Reported measurements

Al2Ru (orthorhombic TiSi2 type, Fddd, Z = 8, ceramic, powder XRD) | measured | volume of the unit cell 332 Å³
Ba5V5O14 (P-3m1, Z = 1, powder, Guinier XRD) | measured | volume of the unit cell 344.2 Å³
GaAs (F-43m, Z = 4) | measured | volume of the unit cell 180 Å³
H4NF (R3c, hexagonal axes, 144 atoms per cell, diffraction) | measured | volume of the unit cell 1024 Å³